[r2SCAN] NiPdSb [P4/nmm, tetragonal]: electron occupation of the 5p subshell per antimony atom = 3.4, antimony 5p band centre (filled states only, Fermi level at zero) = -4.38 eV
[r2SCAN] Li3Cu13 [Im-3m, cubic]: theoretical density = 7.64 g/cm^3, formation energy with respect to competing phases = 18 meV/atom, cohesive energy (E_coh) = 3.46 eV atom⁻¹, DOS at the Fermi level = 0.31 per eV per atom
[HSE06] AgBiS2 (silver bismuth sulfide) [R-3m, rhombohedral], missing silver atom: (−/0) level relative to the valence band maximum = 0.00 eV, (−/0) level's depth below the conduction band minimum = 1.11 eV
[r2SCAN] Cs2BiOF5 [I4mm, tetragonal], fixed Cs2VOF5 cell: min. optical phonon freq. at Γ (imag. as negative) = 69.52 cm-1, direction-averaged optical dielectric constant = 2.385, long-wavelength refractive index n_∞ averaged over polarisation directions = 1.544, double refraction (n_e − n_o) = 0.034
[DD-RSH-CAM] XeC2O4F2 [C2/m, monoclinic]: calculated E_gap = 8.17 eV
[r2SCAN] Tl2ThF6 [P-62m, hexagonal]: energy above hull (E_hull) = 0.0 meV/atom, cohesive energy (E_coh) = 5.06 eV atom⁻¹, theoretical density = 7.98 g/cm^3, SOC-corrected formation energy = -3.309 eV atom⁻¹
[phonons alone in PBEsol, at 300 K] Ti2Ge3Si [Pmma]: electron λ_mfp(300 K) = 12.2 nm
[r2SCAN] Ba4AlInSn2As2 [Pm, monoclinic]: average volume per atom = 37.4 Å3/atom
[r2SCAN] Rh2IrGa3 [P4/mmm, tetragonal], (1 0 3) facet, Rh2IrGa3-terminated, with Rh2IrGa3 beneath: half the trace of the surface stress tensor (tensile positive) = 5.0 N/m
[PBEsol] CaTiGa [P4/nmm, tetragonal]: electron-phonon resistivity at 300 K = 75.5 μΩ cm
[PET-MAD-S 1.6 (machine-learned potential)] ordered Mg0.5Zn0.5O [I41/amd, tetragonal], under uniaxial strain of -1.6% in the [001] direction: average volume per atom = 9.5 Å3/atom
[r2SCAN] CuFeS4 [P2/m, monoclinic]: average volume per atom = 14.9 Å3/atom
[r2SCAN] KRu2P2 [I4/mmm]: mean atoms-in-molecules (AIM) charge on K = 0.80 e, mean atoms-in-molecules (AIM) charge on Ru = -0.02 e, mean atoms-in-molecules (AIM) charge on P = -0.39 e
[r2SCAN] La3Au9In2 [Immm] (remark: metallic, and in good metals electrons carry most of the heat): Pugh's ductility index (B/G) = 6.12, longitudinal wave velocity = 3.09 km/s, sound velocity v_T (shear mode) = 1.13 km/s, average sound velocity = 1.28 km/s, T_D = 135 K, lower limit of lattice thermal conductivity = 0.37 W/m·K
[r2SCAN+rVV10 shifted to the HSE06 gap] SrPb2I6 [C2/m]: optical absorption edge at 1 μm⁻¹ (direct transitions only) = 3.50 eV, calculated absorption threshold measured from the band-gap energy = 0.09 eV, optical absorption edge at 10 μm⁻¹ (direct transitions only) = 4.03 eV, direct absorption coefficient at 589 nm = 0.00 per μm, limiting efficiency of a 0.5-micrometre-thick solar cell based on the direct absorption spectrum = 1.2 %
[r2SCAN with HSE06 band edges] Cd2SnSiP4 [I-4], Sb on Sn's site: (0/+) level relative to the valence band maximum = 1.42 eV, (0/+) level's depth below the conduction band minimum = 0.54 eV, (−/0) level relative to the valence band maximum = 1.72 eV, (−/0) level's depth below the conduction band minimum = 0.24 eV
[r2SCAN+rVV10] Ga2Se2S [Imm2, orthorhombic], 300 K: median group velocity of heat-carrying phonons along the direction of lowest thermal conductivity = 1.3 km/s, median lifetime of phonons carrying heat along the worst-conducting direction = 34 ps
[r2SCAN+rVV10] chalcopyrite copper aluminum diselenide: average volume per atom = 21.4 Å3/atom [lab value: volume 21.54 Å³/atom (diffraction)]
[r2SCAN] PuRuB2 [Pnma, orthorhombic]: B quadrupolar coupling constant C_Q (absolute value) = 0.354 MHz, highest B NQR frequency = 0.184 MHz
[HSE06] ordered K0.25Na0.75H [I4/mmm, tetragonal]: calculated E_gap = 4.03 eV
[r2SCAN] Ca3YCo8P8 [P4/mmm, tetragonal]: N(E_F) = 0.41 per eV per atom
[r2SCAN] Nb2Mo [I4/mmm]: bare intraband plasma frequency ħω_p = 7.44 eV, minimum Drude plasma frequency over polarization directions = 6.53 eV, lowest plasmon energy = 10.94 eV, plasmonic FOM (−Re ε/Im ε) at 633 nm = 0.11, fraction of incident sunlight absorbed by an opaque specimen = 32 %, T_lum (film thickness 10 nm) = 16 %
[r2SCAN] Sr2CaAlO4F [Fmmm, orthorhombic]: Froehlich coupling parameter of the electron polaron = 2.64, polaronic binding energy of a conduction electron = 150 meV, m*_pol (electron) = 0.74 m0, effective LO phonon energy ħω_LO = 55 meV
[r2SCAN+rVV10] GaSnBiTe [R3m, rhombohedral]: electron occupation of the 4s subshell per gallium atom = 1.2, gallium 4s band centre (filled states only, Fermi level at zero) = -7.14 eV, electron occupation of the 4p subshell per gallium atom = 1.9, electron occupation of the 5s subshell per tin atom = 1.4, tin 5s band centre (filled states only, Fermi level at zero) = -7.60 eV, electron occupation of the 5p subshell per tin atom = 2.5
[r2SCAN] Ti3Fe2Sn3 [P-62m, hexagonal]: real part of the relative permittivity at 633 nm = 0.20, absorptive part ε_2 of the complex permittivity for 633 nm light = 21
[r2SCAN] Ni3In [Pm-3m]: mean atoms-in-molecules (AIM) charge on Ni = -0.18 e, mean atoms-in-molecules (AIM) charge on In = 0.54 e
[r2SCAN shifted to the HSE06 gap] Cs4CdGe2O7 [P-1, triclinic]: optical absorption edge at 1 μm⁻¹ (direct transitions only) = 4.42 eV, calculated absorption threshold measured from the band-gap energy = 0.69 eV, optical absorption edge at 10 μm⁻¹ (direct transitions only) = 5.33 eV, direct absorption coefficient at 589 nm = 0.00 per μm, limiting efficiency of a 0.5-micrometre-thick solar cell based on the direct absorption spectrum = 0.0 %
[r2SCAN] UMo4C4 [I4/m, tetragonal]: electronic density of states near the Fermi level (within about 0.2 eV) = 0.786 states/eV per atom, G_Hill = 112.1 GPa, modulus of elasticity (Hill average) = 289.6 GPa, elastic modulus C11 = 408.3 GPa, elastic modulus C12 = 177.9 GPa, elastic modulus C13 = 127.8 GPa
[HSE06+BSE] LaYGa2O6 [R32, rhombohedral]: n at 589 nm including e–h interaction = 2.164
[r2SCAN+rVV10] AgAu2F12 [P-1, triclinic]: average vibrational frequency of the silver atoms = 146 cm-1, average vibrational frequency of the gold atoms = 191 cm-1, average vibrational frequency of the fluorine atoms = 321 cm-1
[r2SCAN] La8RuAg2C [P-1]: N(E_F) = 0.88 per eV per atom
[r2SCAN] ZrPd2Bi [P4/mmm, tetragonal]: lightness (L*) = 75, CIE a* = 2, CIELAB yellow-blue coordinate b* = -1, CIE 1976 a,b chroma = 2